First-principles data

1. In2Ti2O7 [C2/m], under biaxial strain of -1% in the (001) plane: hybrid DFT (HSE06) a-axis length 6.402 Å, unit-cell edge length b 8.982 Å, lattice constant c 5.251 Å, ρ 4.889 g/cm^3, mean nearest-neighbour distance 1.873 Å, shortest O–X distance (X in the first shell) 1.784 Å
2. TlCuTc2O8 [C2/m]: DFT (r2SCAN) E_f -1.37 eV per atom
3. RbKTeF6 [P3]: DFT (r2SCAN) 4p-projected electron count per Rb site in the occupied bands 6.0, Rb 4p-band center vs. VBM (occupied states) -8.71 eV, 3p-projected electron count per K site in the occupied bands 6.0, K 3p-band center vs. VBM (occupied states) -10.73 eV, 5s-projected electron count per Te site in the occupied bands 1.6, Te 5s-band center vs. VBM (occupied states) -7.95 eV
4. Mo4AlGeC2 [P-6m2]: hybrid DFT (HSE06) theoretical bandgap energy 0.00 eV
5. CrCoIrPdPtZn3 [P-4m2]: DFT (r2SCAN) E_f -0.32 eV per atom
6. Mg2PN3 [Cmc21]: DFT (r2SCAN) electron-phonon contribution to the band gap temperature coefficient at 300 K (fixed lattice) -0.52 meV/K, electron-phonon zero-point renormalization of the band gap (fixed lattice) -410 meV, phonon-induced band gap shift at 300 K (fixed lattice, including zero-point motion) -491 meV
7. Sc3Ni3Ga [Cmcm]: DFT (r2SCAN) V_zz(Ga) 11.3 ×10²¹ V/m², EFG asymmetry (Ga) 0.49, Ga quadrupolar coupling magnitude 46.6 MHz, frequency of the uppermost Ga NQR line 24.2 MHz
8. LiBi2RuO6 [P21/c]: DFT (r2SCAN) absolute value of the spin moment μ_S at the Ru site (SOC included) 1.43 μB
9. weberite (Na2MgAlF7): DFT (r2SCAN) CBM effective mass 0.58 m0
10. Cr3ReB8 [Pm]: DFT (r2SCAN) E_f -0.31 eV per atom
11. Sn3Te4 [R-3m]: r2SCAN+rVV10 percent expansion of the a axis for 1% volume expansion 0.25, % change in c per 1% change in cell volume 0.49
12. Pd5Ag2Bi [C2/m], neutral Bi-on-Ag antisite, 32-atom cell, from the pure elements: optPBE-vdW (remark: doubtful: it includes the strain energy of another functional's geometry) E_f 0.04 eV
13. Sr2ZrSnO6 [P21/c]: DFT (r2SCAN) volume per atom 13.6 Å3/atom
14. chalcopyrite silver gallium telluride (103) deposited on chalcopyrite copper aluminum ditelluride (103), fit 2: hybrid DFT (HSE06) (remark: not checked against measurements) E_v(film) - E_v(substrate) 0.06 eV, E_c(film) - E_c(substrate) -0.98 eV
15. rhombohedral RbLaSe2 (0001) deposited on zinc-blende zinc telluride (111)B, fit 2: r2SCAN+rVV10 with HSE06 band edges E_v(film) - E_v(substrate) -1.23 eV, E_c(film) - E_c(substrate) -0.394 eV
16. BaSrCuGa [R3m]: r2SCAN+rVV10 magnetic moment per atom 0.08 μ_B/atom
17. LaTeO3F [P-1]: HSE06+BSE (remark: doubtful) binding energy of the lowest zero-momentum exciton 1.255 eV, photon energy of the first optically allowed exciton resonance 3.858 eV, BSE refractive index at 589 nm 1.913
18. Ga [Pa-3]: WC volume per atom 18.5 Å3/atom; vs experiment: Ga (Cmcm): volume 18.63 Å³/atom (220 K, diffraction)
19. ordered Mg0.75Zn0.25O (010) surface [Cm], 8.2 Å thick: DFT (r2SCAN) CBM depth below vacuum 2.63 eV
20. wolframite-type MgMoO4 [P2/c], O vacancy, site 4g at 0.28 0.39 0.06, in the growth that favours it most: r2SCAN with HSE06 band edges (remark: further charges may be stable) formation energy (E_F = E_g/2) -0.09 eV
21. alpha-lithium hexafluoroaluminate: DFT (r2SCAN) (remark: signs depend on the cell's orientation) Pockels coefficient r23 -0.23 pm/V, Pockels coefficient r42 -0.17 pm/V, Pockels coefficient r33 -0.06 pm/V, Pockels coefficient r13 -0.04 pm/V, Pockels coefficient r51 0.03 pm/V
22. Cs2SrMnCl6 [Fm-3m]: r2SCAN+U+rVV10 valence-band separation E_v1 − E_v2 within the VBM spin channel 0.00 eV
23. La6CoRu2Au [R3]: DFT (r2SCAN) bare Drude plasma energy 2.22 eV, smallest principal value of unscreened ħω_p 2.08 eV, lowest plasmon energy 10.74 eV, plasmonic figure of merit −ε′/ε″ at 633 nm 0.05, percentage of solar radiation absorbed by an opaque slab 42 %, luminous transmittance of a 10 nm thick film 21 %
24. LaRuAs2 [I4/mmm]: DFT (r2SCAN) (remark: metallic, and in good metals electrons carry most of the heat) B/G 1.73, v_l 4.80 km s⁻¹, S-wave velocity V_S 2.74 km s⁻¹, average sound speed v_avg 3.05 km s⁻¹, Debye temperature θ_D 326 K, minimum lattice thermal conductivity 0.74 W m⁻¹ K⁻¹